According to PBE, Ta$_3$Al$_2$ [P4/mbm] (no spin) has an atomic volume of 17.0 Å³/atom. According to r2SCAN+rVV10, NaAuZn [Pnma] has an atomic volume of 19.6 Å³/atom. As measured, CsTaB2O6 (Pmn21) has a volume of 14.41 Å³/atom (diffraction). At the r2SCANh level, CsTaB$_2$O$_6$ [Cm] shows an atomic volume of 14.6 Å³/atom. At the r2SCAN level, Ti$_4$VSi$_2$B [I4/mcm] shows an atomic volume of 13.7 Å³/atom. At the r2SCAN level, Cs$_4$PdSn$_4$ [P3] shows an atomic volume of 45.2 Å³/atom. At the r2SCAN level, RhAsSe [P2$_1$3] shows an atomic volume of 17.7 Å³/atom. According to r2SCAN+rVV10, BaI$_3$Br [P2$_1$] has an atomic volume of 42.6 Å³/atom. At the HSE06 level, ordered Ga$_{0.25}$Al$_{0.75}$N [P$\bar{3}$m1] shows an atomic volume of 8.6 Å³/atom. At the r2SCAN level, Li2MgPd2As2 [R-3m] shows an atomic volume of 16.9 Å³/atom. According to r2SCAN, RuOsBeO [Pmc2$_1$] has an atomic volume of 10.5 Å³/atom. At the PBEsol level, MgAuIn [F$\bar{4}$3m] shows an atomic volume of 22.1 Å³/atom. At the PBE level, Zr$_3$VSb$_5$ [P6$_3$/mcm] shows an atomic volume of 22.5 Å³/atom. According to r2SCAN, YZrF7 [P21] has an atomic volume of 15.5 Å³/atom. At the r2SCAN level, GdPd3P [P4/nmm] shows an atomic volume of 17.5 Å³/atom. In experiments on OsAs2 (Pnnm), the volume is 16.66 Å³/atom (298 K, diffraction). According to r2SCAN, omeiite (OsAs$_2$) [Pnnm] has an atomic volume of 17.1 Å³/atom. According to r2SCAN+U, LiAu2CrF6 [Fm-3m] has an atomic volume of 11.9 Å³/atom.